Within r2SCAN meta-GGA, Co1 Fe1 Hf1 Sc1 (F-43m, no. 216) is found to have an enthalpy of formation of -0.2 eV per atom. Co1 Ni2 Ti1 (P4/mmm, no. 123) was studied in LAK (remark: doubtful: it includes the strain energy of another functional's geometry), where its enthalpy of formation equals -0.2 eV per atom. Within HSE06 hybrid DFT, Hf1 Sn2 (I4/mcm, no. 140) is found to have an enthalpy of formation of -0.1 eV per atom. Within r2SCAN meta-GGA, Co1 Fe2 Mn1 (Fm-3m, no. 225) is found to have an enthalpy of formation of 0.0 eV per atom. Se8 Ta1 W3 (Pmm2, no. 25) was studied in r2SCAN meta-GGA (remark: doubtful: it includes the strain energy of another functional's geometry), where its enthalpy of formation equals -0.7 eV per atom. As measured, La3Se4 (I-43d) has a formation enthalpy of -1340 kJ/mol (298 K). Within r2SCAN+rVV10, Th3P4-type La3Se4 is found to have an enthalpy of formation of -2.3 eV per atom. BaAg2Te2 (I4/mmm) was studied in TM, where its enthalpy of formation equals -0.8 eV per atom. Within r2SCAN meta-GGA, Ba3 F1 Ga1 H1 N3 (P-1, no. 2) is found to have an enthalpy of formation of -1.3 eV per atom. Within r2SCAN meta-GGA, SrPd4F12 (Im-3) is found to have an enthalpy of formation of -1.9 eV per atom. In the lab, HfO2 (phase not stated) shows a formation enthalpy of -1140 kJ/mol (298 K). rutile HfO2 was studied in r2SCAN0, where its enthalpy of formation equals -3.8 eV per atom. Within r2SCAN meta-GGA, Ca2 P1 Pt1 (Amm2, no. 38) is found to have an enthalpy of formation of -1.1 eV per atom. Within DFT (PBEsol), Bi2 Ga4 P1 Sb1 (R3m, no. 160) is found to have an enthalpy of formation of 0.0 eV per atom.